formula; space group; case; theory; remark; result; lab value
Al7NSb6; I-4m2; -; PBEsol; without LO-TO splitting; highest-frequency Γ mode without LO–TO splitting 367 cm⁻¹; -
ordered AlAs0.5Sb0.5; R-3m; -; r2SCAN; -; "length of lattice vector a 3.796 Å; lattice constant c 19.91 Å"; -
AgCuHgGeS4; I-4; electrons; HSE06 + SOC; -; (PF/τ)_max (900 K, abs(S) ≥ 100 μV/K) 7.6 ×10¹⁰ W/(m K² s); -
Sm2O2(CN2); P-3m1; Cl on O's site; r2SCAN with HSE06 band edges; further charges may be stable; "number of unpaired electrons in the +1 charge state 0.00; number of unpaired electrons in the 0 charge state 1; number of unpaired electrons in the -1 charge state 0.00"; -
SnSeTe; P-3m1; +1.5% (0001) biaxial strain; rVV10; -; "total energy per atom referenced to zero strain 1.494 meV per atom; average in-plane stress (σxx + σyy)/2 (tensile > 0) 0.571 GPa"; -
Cs3H2Br; P-3m1; Rb(Cs) (next to 6 H), on 1 of 12 sublattice sites; PET-OMat-S (machine-learned potential); -; substitution energy E_sub 0.1 eV; -
SnBi3; Pmm2; -; r2SCAN+rVV10; -; "L* value 93; a* coordinate in CIELAB color space 0.00; b* (CIELAB color) 0.00; CIE 1976 a,b chroma 0.00"; -
MgCdSe2; P-3m1; -; PBEsol; -; "single-crystal elastic constant C33 130.1 GPa; single-crystal elastic constant C44 14.48 GPa; VRH Poisson's ratio 0.353; aggregate compressional wave velocity VP 4.113 km/s; speed of sound (shear waves, polycrystal) 1.961 km/s; θD from elastic constants 236.1 K"; -
HgGa4Sb4Te; R3m; for T = 300 K; r2SCAN+rVV10; -; "frequency below which phonons contribute 50% of κL in 100 nm grains 58 cm⁻¹; frequency below which phonons contribute 90% of κL in 100 nm grains 94 cm⁻¹"; -
β-Li2SO4; P21/c; electrons; r2SCAN + SOC; -; "thermoelectric power at 600 K and a carrier density of 1e+18 cm⁻³ -525 μV/K; thermoelectric power at 600 K and a carrier density of 1e+19 cm⁻³ -328 μV/K; thermoelectric power at 600 K and a carrier density of 1e+20 cm⁻³ -148 μV/K"; -
SrEr2Se4; P2/m; -; HSE06; 4f levels left out; "computed direct gap Eg^dir 1.99 eV; computed Eg (with SOC) 1.87 eV"; -
Y3Au4Ge2; C2/m; -; r2SCAN; -; "ε″ (interband, 3 eV) 9.3; ε″ (interband, 5 eV) 9.4"; -
ZnYPd2; P4/mmm; -; PBEsol; -; "bulk resistivity × MFP, directional mean 12.63 10⁻¹⁶ Ω m²; in-plane ρλ product 12.89 10⁻¹⁶ Ω m²; ρλ product along [001] 12.13 10⁻¹⁶ Ω m²; VRH Poisson's ratio 0.380; aggregate compressional wave velocity VP 4.266 km/s; speed of sound (shear waves, polycrystal) 1.879 km/s"; -
Co2PtCu3; Amm2; -; EAM (force field); -; K0 162 GPa; -
cubic silver niobate; -; -; r2SCAN; -; "number of electrons in occupied 4d states per Ag atom 9.9; centroid of the occupied Ag 4d PDOS (E_VBM = 0) -1.34 eV; number of electrons in occupied 4d states per Nb atom 2.5; centroid of the occupied Nb 4d PDOS (E_VBM = 0) -4.29 eV; number of electrons in occupied 2p states per O atom 4.9; centroid of the occupied O 2p PDOS (E_VBM = 0) -2.73 eV"; -
C10H12O4; P21/c; -; r2SCAN+rVV10; -; "⟨q_Bader⟩(C) 0.39 e; ⟨q_Bader⟩(H) 0.06 e; ⟨q_Bader⟩(O) -1.16 e"; -
ScZr2In3; Cmmm; -; r2SCAN-L; -; average DOS within approximately ±0.2 eV of the Fermi level 0.782 states/eV per atom; -
Gd3InN; Pm-3m; -; r2SCAN; -; "number of electrons in occupied 5d states per Gd atom 1.9; gadolinium 5d band centre (filled states only, Fermi level at zero) -2.24 eV; number of electrons in occupied 4f states per Gd atom 7.0; gadolinium 4f band centre (filled states only, Fermi level at zero) -5.56 eV; number of electrons in occupied 5s states per In atom 1.1; indium 5s band centre (filled states only, Fermi level at zero) -5.75 eV"; -
tin dioxide (SnO2); -; Na(i) migration, rutile, q=+1; RPA+ on HSE06's orbitals; this method missed its lab check; migration energy along the [0 0 1] direction 0.25 eV; -
LiMn2Pd3; P2/m; -; r2SCAN; -; volume 14 A^3/atom; -
Sr4MgZn2; R-3m; -; r2SCAN; metallic, and in good metals electrons carry most of the heat; "B/G 2.04; longitudinal wave velocity 3.11 km/s; shear sound velocity 1.69 km/s; Debye velocity 1.89 km/s; TD 171 K; minimum phonon thermal conductivity 0.33 W m⁻¹ K⁻¹"; -
CaCoRh4P2; Immm; -; PET-OMat-S (machine-learned potential); without LO-TO splitting; highest-frequency Γ mode without LO–TO splitting 401 cm⁻¹; -
Co2Si-type distrontium germanide; -; -; r2SCAN; -; "upper limit of the phonon spectrum 170 cm⁻¹; zone-center wavenumber νLO of the highest longitudinal mode 170 cm⁻¹; ⟨ωph⟩ 103 cm⁻¹; Debye temperature from the mean phonon frequency 197 K; maximum phonon gap width Δω_max 0 cm⁻¹; zero-point energy (ZPE) 19.1 meV per atom"; -
chalcopyrite copper aluminum disulfide; -; pressure: 8 GPa; PBEsol; -; volume 17 A^3/atom; CuAlS2 (I-42d) at ambient pressure: volume = 18.38 Å³/atom (diffraction)
CsIn5Br6; C2/m; -; r2SCAN+rVV10; -; centroid of the occupied Br 4p PDOS (E_VBM = 0) -3.04 eV; -
diamond (carbon); -; Be(C)–C(i) complex; r2SCAN; -; binding energy (positive means attraction) for Be(C)^2- + C(i)^0 ⇌ (Be(C)–C(i))^2- 0.76 eV; -
WFeB2; Amm2; -; r2SCAN; -; "mean Bader atomic volume of tungsten 12.6 Å^3; mean Bader atomic volume of iron 9.2 Å^3; mean Bader atomic volume of boron 7.8 Å^3"; -
Y3RhPt2InGe2; Amm2; -; r2SCAN; -; "spectral reflectance R(λ) at 450 nm 47 %; spectral reflectance R(λ) at 550 nm 47 %; spectral reflectance R(λ) at 633 nm 48 %; spectral reflectance R(λ) at 650 nm 48 %"; -
Ir2PtNiAl2; P4mm; -; vdW-DF3-opt1; -; average DOS within approximately ±0.4 eV of the Fermi level 0.780 states/eV per atom; -
SrMg4Pd; Pmma; -; r2SCAN; -; volume 25 A^3/atom; -
Na6Ca3P4S16; R3m; -; r2SCAN; -; valence-band separation Ev1 − Ev2 0.00 eV; -
MoCr7; I4/mmm; under biaxial strain of +2% in the (001) plane, other dimensions fixed; LDA; -; average DOS within approximately ±0.2 eV of the Fermi level 0.805 states/eV per atom; -